Simulation summary

| compound | space group | method | result | experiment |
|---|---|---|---|---|
| D88 Ti5Si3 | - | GGA-PBEsol | elastic constant C33 284 GPa; elastic constant C44 99.3 GPa; elastic constant C66 89.5 GPa | C33 268 GPa (hexagonal Ti5Si3, 298 K), C44 93 GPa (hexagonal Ti5Si3, 298 K), C66 89.3 GPa (single crystal, rectangular parallelepiped resonance) |
| SnO2 | I-42d | BEEF-vdW | elastic constant C33 15.34 GPa; elastic constant C44 5.28 GPa; Poisson's ratio (Hill average) 0.336; longitudinal speed of sound in a polycrystal 2.450 km/s; transverse speed of sound in a polycrystal 1.219 km/s; elastic Debye temperature 143.9 K | SnO2 (P42/mnm): Poisson's ratio 0.291 (polycrystal, 293 K), Debye temperature 555 K (single crystal, from elastic constants, from ultrasonic elastic constants); SnO2 (cassiterite, P42/mnm): longitudinal speed of sound 6.95 km/s, transverse speed of sound 3.4 km/s |